Computed values

PBEsol predicts that Hf2 N3 Ti1 (P-3m1) has a formation energy of -1.87 eV per atom.
PET-OMat-S (machine-learned potential) gives niobium hemicarbide (P-3m1) a formation energy of -0.50 eV per atom. Experimentally, Nb2C (Co2N type) has a formation enthalpy of -44.5 kcal/mol (298 K).
r2SCAN predicts that Al3 Ru2 Sc3 Zr2 (I4/mmm) has a density of 5.43 g/cm³, an energy above competing phases of 98 meV/atom, a cohesive energy of 5.20 eV/atom and a states at Fermi level of 0.33 per eV per atom.
GW (G0W0@PBE) gives calcium difluoride (Fm-3m) (-0.5% biaxial strain in the (001) plane) a calculated smallest direct gap of 10.93 eV. Measurements on unstrained CaF2 (Fm-3m) find a smallest direct gap of 12.1 eV (far-UV reflectance).
r2SCAN gives hexagonal hafnium diboride (at 2.5 GPa) a resistivity times mean free path, ρλ (along c) of 23.10 10⁻¹⁶ Ω m².
DD-r2SCANH with spin-orbit coupling predicts that Ba1 Be1 F1 O4 P1 (Cc) has an excess of the least direct gap over the band gap by DD-r2SCANH of 0.25 eV.
HSE06 gives Ag1 Al1 Si1 Te4 (Pc) a calculated band gap of 1.92 eV.
PBEsol predicts that YMg5Pt (P4/mmm) has a volume of 22.4 Å³ per atom.
PBE predicts that As1 La1 O3 (001) (P21/m) (18.2 Å film) has a surface electron affinity of 2.36 eV.
r2SCAN+rVV10 predicts that Br1 O2 Pb1 Sb1 (Cmcm) has a mean electron effective mass of 0.32 electron masses.
PBE predicts that sodium heptafluoroniobate(V) (C2) has a net magnetic moment of 0.00 μB per atom.
HSE06@PBE gives dilithium oxide (Fm-3m) (at 3 GPa) a calculated band gap of 6.74 eV. In experiments on Li2O (Fm-3m) at ambient pressure, the band gap is 8.0 eV (single crystal).
r2SCAN+rVV10 gives Br5 K1 Pd1 Tl2 (P4/mmm) a density of 5.35 g/cm³, an energy above competing phases of 47 meV/atom and a cohesive energy of 2.91 eV/atom.
r2SCAN+D4 predicts that P2 Po1 Ra2 S5 (P1) has a density of 5.03 g/cm³.
MACE-MPA-0+D3(BJ) (machine-learned potential) gives a sheet of Ga2SeS (R3m) (1 layer) a cleavage energy of 0.32 J/m².
r2SCAN gives Cs3 F2 O6 Tl1 V2 (C2) a calculated band gap of 3.81 eV.